{"formula": "Hf3TaC4", "sg": "Cmmm, No. 65", "xc": "DFT-r2SCAN", "first-neighbor distance r(Ta–C) [angstrom]": 2.26, "first-neighbor distance r(Hf–C) [angstrom]": 2.29}
{"formula": "Cd4TeS3", "sg": "R3m, No. 160", "xc": "QSGW", "calculated band gap E_g [eV]": 1.37}
{"formula": "La2Pd4CuGe3", "sg": "P-4m2, No. 115", "xc": "DFT-r2SCAN", "reflection dip wavelength λ_dip [nm]": 550, "dip reflectivity R_dip [%]": 45}
{"formula": "MoNiP2", "sg": "P63/mmc", "case": "interstitial B", "xc": "DFT-r2SCAN", "B binding energy (one added atom) [eV]": -2.47, "relaxation volume of one B interstitial [Å³]": 7.8, "ΔM_tot of the cell on adding one B atom [Bohr magnetons]": 0.00}
{"formula": "orthorhombic LaGaO3(110)/rhombohedral NaBiO3(0001) heterojunction", "xc": "r2SCAN+rVV10 with HSE06 band edges", "valence band offset ΔE_v (positive if lower in NaBiO3) [eV]": 1.21, "conduction band offset ΔE_c (positive if lower in NaBiO3) [eV]": 4.08}
{"formula": "SrBiSbO6", "sg": "P-31c, No. 163", "case": "holes", "xc": "r2SCAN + spin-orbit coupling", "remark": "The holes are so heavy that they may hop rather than move in bands, which the calculation assumes", "thermopower at 900 K for a doping level of 1e+18 cm⁻³ [uV/K]": 865, "thermopower at 900 K for a doping level of 1e+19 cm⁻³ [uV/K]": 666, "thermopower at 900 K for a doping level of 1e+20 cm⁻³ [uV/K]": 468, "thermopower at 900 K for a doping level of 1e+21 cm⁻³ [uV/K]": 271}
{"formula": "Lu2O3", "sg": "Ia-3", "experiment": "volume 14.04 Å³/atom (diffraction)", "xc": "vdW-DF3-opt2", "average volume per atom [Å3/atom]": 14.0}
{"formula": "spinel CoFe2O4", "sg": "Fd-3m, No. 227", "xc": "r2SCAN+U", "√⟨u²⟩ per Cartesian component for Co at 298 K [angstrom]": 0.070, "√⟨u²⟩ per Cartesian component for Fe at 298 K [angstrom]": 0.068, "√⟨u²⟩ per Cartesian component for O at 298 K [angstrom]": 0.071}
{"formula": "VRu6Ga5", "sg": "Immm, No. 71", "xc": "DFT-r2SCAN", "bulk elastic modulus [GPa]": 237}
{"formula": "CuMn2(PO4)2", "sg": "P-1, No. 2", "xc": "r2SCAN+U", "bulk elastic modulus [GPa]": 88}
{"formula": "LaCo2BP", "sg": "I4mm, No. 107", "xc": "DFT-r2SCAN", "intraband plasma frequency [eV]": 3.04, "Fermi velocity v_F (rms) [×10⁵ m/s]": 2.66, "electrical resistivity times electron MFP [×10⁻¹⁶ Ω m²]": 15.5, "smallest intraband plasma frequency [eV]": 2.73, "plasma frequency along the direction where it is highest [eV]": 3.57, "ρλ product along the best axis [×10⁻¹⁶ Ω m²]": 12.1}
{"formula": "RhTaO4", "sg": "P2/c, No. 13", "case": "(001) surface plane, 10.2 Å slab", "xc": "DFT-PBEsol", "conduction band minimum below the vacuum level [eV]": 5.61}
{"formula": "wurtzite CuH", "case": "electrons", "xc": "r2SCAN + spin-orbit coupling", "remark": "The undoped crystal's own electrons and holes change the coefficient by 10 μV/K or more up to 10¹⁸ per cm³ at 600 K and up to 10¹⁹ at 900 K, and the second set's often at heavier doping and lower temperature too. Those values hang on the gap, and on giving electrons and holes the same relaxation time. r2SCAN usually makes a gap too narrow. HSE06 gives these bands a gap of 1.46 eV", "peak relaxation-time-normalized power factor at 300 K [×10¹⁰ W/(m K² s)]": 11, "peak relaxation-time-normalized power factor at 600 K [×10¹⁰ W/(m K² s)]": 29, "peak relaxation-time-normalized power factor at 900 K [×10¹⁰ W/(m K² s)]": 51}
{"formula": "InAlN2", "sg": "Pna21, No. 33", "case": "magnesium atom occupying an aluminum lattice site (MgAl), chemical potentials set by the host's decomposition products", "xc": "r2SCAN with HSE06 band edges", "remark": "further charges may be stable", "formation energy at the VBM for charge state 0 [eV]": 2.03, "formation energy at the VBM for charge state -1 [eV]": 2.74}
{"formula": "Ag2TeS3", "sg": "Cc", "case": "Ag vacancy, site 4a at 0.0 0.28 0.46", "xc": "DFT-HSE06", "remark": "further charges may be stable", "(1+/1-) level relative to the valence band maximum [eV]": 0.16, "(1+/1-) level's depth below the conduction band minimum [eV]": 2.11}
{"formula": "MgCo2Mn2O8", "sg": "Imm2, No. 44", "case": "temperature: 300", "xc": "Boltzmann equation in PBEsol", "remark": "without scattering by spins", "mean κ_L at 300 K (BTE, PBEsol) [W m-1 K-1]": 33.61, "lattice thermal conductivity along the least conductive direction at 300 K (BTE, PBEsol) [W m-1 K-1]": 31.48, "ratio of κ_ph in the most conductive direction to that in the least conductive (300 K, Boltzmann equation, PBEsol)": 1.14}